Task: estimate the r2SCAN+rVV10 result for a random alloy of Mo(S1−xSex)2 (x = 0.3715) [No. 160].
Answer: mean nearest-neighbour Mo–S distance 2.41 Å and mean nearest-neighbour Mo–Se distance 2.52 Å

Q: What does r²SCAN give for monoclinic barium beryllium hydride BaBe2H6 [No. 15]?
A: The mean Bader atomic volume of barium is 26.2 Å3, the mean Bader atomic volume of beryllium is 2.1 Å3 and the mean Bader atomic volume of hydrogen is 10.7 Å3.

Task: estimate the HSE result for monoclinic Fe2P2O7 (iron(II) pyrophosphate) [No. 12] (uniaxially strained by +0.5% along [010]).
Answer: atomic volume 11.0 Å3/atom
In the lab, unstrained Fe2P2O7 (P21/c) shows a volume of 10.37 Å³/atom (296 K, diffraction).

Task: estimate the r2SCAN+U result for K11LiMn4O16 [I-42m].
Answer: asymptotic Curie temperature -1.6 K

Q: What does r²SCAN give for rhombohedral SrMg3(CO3)4 [No. 155]?
A: The elastic shear modulus is 42.6 GPa, the modulus of elasticity is 113 GPa, the ν is 0.32, the ρ is 3.18 g/cc, the bulk modulus is 99.2 GPa and the A_U is 1.5.

Q: What does r²SCAN give for a (0001) slab of hexagonal Sc-Co-Al compound Sc6CoAl2 [No. 189] (Sc3Al2-terminated, with Sc3Co beneath and, on the other side, Sc3Co-terminated, with Sc3Al2 beneath)?
A: The surface energy γ̄ (mean of top and bottom surfaces) is 1.35 J m-2 and the mean direction-averaged surface stress (tensile positive) is 1.4 N/m.

Q: What does r2SCAN+rVV10 with HSE06 band edges give for P63mc MgTe(10-10) on P-3m1 SrMg2As2(0001)?
A: The hole barrier from the film into the substrate is -0.920 eV and the electron barrier from the substrate into the film is 0.335 eV.

Q: What does r²SCAN give for Sc2AsS [I41/amd]?
A: The net magnetization is 0.00 μ_B/atom.

Task: estimate the r2SCAN+rVV10 result for triclinic C16H18CuO10 [No. 2].
Answer: energy above the hull (EAH) 171 meV atom⁻¹, cohesive energy E_c 4.92 eV per atom and ρ 1.77 g/cc

Q: What does r2SCAN+rVV10 give for PbS(111) [Fm-3m] covered by GeSb2Te4(0001) [R-3m]?
A: The work of separation is 0.32 J m-2 and the minimum distance across the interface d_min is 3.50 Å.

Q: What does r2SCAN+rVV10 give for P63/mmc PtSb(10-10) on Pm-3m SrHg(100)?
A: The work of separation is 1.57 J m-2, the minimum distance across the interface d_min is 2.99 Å and the Φ(film) − Φ(substrate) is 1.66 eV.

Task: estimate the r2SCAN+rVV10 result for tetragonal silver tin selenide AgSn4Se5 [No. 87].
Answer: resistivity–mean free path product along the worst axis 42.4 ×10⁻¹⁶ Ω m²

Q: What does r²SCAN give for Ti5SbP2 [I4/mcm]?
A: The E_form is -1.06 eV per atom.

Q: What does HSE give for the Si3Ge(112) [P-4m2] [diamond structure (110)]/CuCl(110) [F-43m] interface (remark: this method missed its lab check)?
A: The electron barrier from the substrate into the film is -0.97 eV.

Q: What does r²SCAN give for monoclinic scandium telluride Sc8Te3 [No. 12]?
A: The net spin magnetisation including spin-orbit coupling is 0.16 μB per formula unit.

Q: What does HSE give for Cu3P2Se8 [P-3m1]?
A: The calculated band gap is 0.99 eV.